Simulation summary

We ran r2SCAN on CaY4Mg5 in No. 123 and found that its cell volume per atom is 28 Å³ per atom. We ran PBEsol on Fr3K2AgSbP in No. 160 and found that its cell volume per atom is 38 Å³ per atom. When Sr2La2O5 in No. 64 is calculated with r2SCAN, the cell volume per atom is 16 Å³ per atom. We ran r2SCAN on SrScPt2 in R-3m and found that its cell volume per atom is 24 Å³ per atom. When CsRbSrS2O8 in No. 160 is calculated with LDA, the cell volume per atom is 14 Å³ per atom. We ran r2SCAN+rVV10 on Tl3CuO2 in No. 58 and found that its cell volume per atom is 21 Å³ per atom. When La5Mg8Sn8 in No. 12 is calculated with r2SCAN, the cell volume per atom is 28 Å³ per atom. When Cs2NaZnF6 in No. 225 is calculated with r2SCAN, the cell volume per atom is 16 Å³ per atom. When Sn3Ge2 in Imm2 (at 1 GPa) is calculated with HSE06, the cell volume per atom is 30 Å³ per atom. When Zr2Rh3Au in No. 164 is calculated with r2SCAN, the cell volume per atom is 17 Å³ per atom. We ran r2SCAN on LaIrGe3 in No. 107 and found that its cell volume per atom is 20 Å³ per atom. When Sr5Ga in No. 123 is calculated with r2SCAN, the cell volume per atom is 46 Å³ per atom. When Li2Ba2ZrSe3S2 in No. 12 is calculated with PET-OMat-S (machine-learned potential), the cell volume per atom is 26 Å³ per atom. When Y6FeSn2 in No. 189 is calculated with r2SCAN, the cell volume per atom is 28 Å³ per atom. When CuAuZnGeS4 in No. 82 is calculated with LDA, the cell volume per atom is 19 Å³ per atom. We ran PBEsol on Sc6GaS4 in No. 63 and found that its cell volume per atom is 18 Å³ per atom. When Sc6O in Pnma is calculated with r2SCAN, the cell volume per atom is 21 Å³ per atom. When CeCl3·7H2O in No. 2 is calculated with r2SCAN+rVV10, the cell volume per atom is 10 Å³ per atom. In experiments on it, the volume is 10.74 Å³/atom (120 K, diffraction). When Ba3MnSb2O9 in No. 15 is calculated with r2SCAN+U, the cell volume per atom is 15 Å³ per atom. When strontium magnesium fluoride in No. 4 is calculated with r2SCAN+rVV10, the cell volume per atom is 13 Å³ per atom. When SrMgF4 (P21) is measured, the volume is 13.20 Å³/atom (150 K, diffraction). We ran r2SCAN on Sr3TiTaO7 in No. 107 and found that its cell volume per atom is 14 Å³ per atom. When Ag2Pt3Zn in P4/mmm is calculated with PBEsol, the cell volume per atom is 15 Å³ per atom. We ran PBEsol on yttrium(III) selenide in No. 12 and found that its cell volume per atom is 28 Å³ per atom. We ran PET-OMat-S (machine-learned potential) on NaLiNb2S4 in P-3m1 and found that its cell volume per atom is 17 Å³ per atom.